First-principles data

formula & symmetry & system & functional & result & lab value \\
\hline
KMgP & P4/nmm & - & DFT-LDA & mean electron effective mass 0.18 electron masses & - \\
Cs3NiO3 & Amm2 & - & r2SCAN meta-GGA & density 4.82 g/cm³; energy above competing phases 31 meV/atom; cohesive energy 3.43 eV/atom & - \\
Ra2Ge & Fm-3m & - & r2SCAN meta-GGA & formation energy -0.45 eV per atom & - \\
B2 IrAl & Pm-3m & under 10 GPa & DFT (PBE) & mean Fermi velocity 4.722 10⁵ m/s; shear modulus (Hill average) 107.2 GPa; Young's modulus (Hill average) 284.7 GPa; elastic constant C11 363.7 GPa; elastic constant C12 230.0 GPa; elastic constant C44 147.2 GPa & - \\
Heusler Ru2MnSi & - & - & r2SCAN meta-GGA & density 9.30 g/cm³; cohesive energy 5.69 eV/atom; states at Fermi level 0.49 per eV per atom & - \\
Sb2S3 & R-3m & two-dimensional (2D) nanosheet, 2L & PBE+D3(BJ) & cleavage energy 0.36 J/m² & - \\
MgZnSnSe4 & I-4 & (110) surface & band alignment in G0W0 (on r2SCAN's bands) & surface ionisation energy by G0W0 at the most stable face 7.30 eV; surface electron affinity by G0W0 4.95 eV & - \\
c-BN & - & +1% biaxial strain parallel to (001) & SevenNet-l3i5 (machine-learned potential) & volume 6.0 Å³ per atom & unstrained BN (F-43m): volume = 5.91 Å³/atom (diffraction) \\
Ba2N & R-3m & +2.4% biaxial strain in the (0001) plane & revPBE & density of states within about 0.2 eV of the Fermi level 0.548 states/eV per atom; mean Fermi velocity 3.006 10⁵ m/s & - \\
ZrTeSe & P3m1 & - & r2SCAN+D4 & exfoliation energy 14.5 meV/Å² & - \\
Sr2YbPt2 & P-3m1 & - & DFT (PBE) & volume 28.3 Å³ per atom & - \\
AsCl5 & Pmmn & - & r2SCAN with independent particles and HSE06's gap, at 589 nm & birefringence at 589 nm, if that lies below the direct gap 0.114; refractive index at 589 nm, if that lies below the direct gap 1.83 & - \\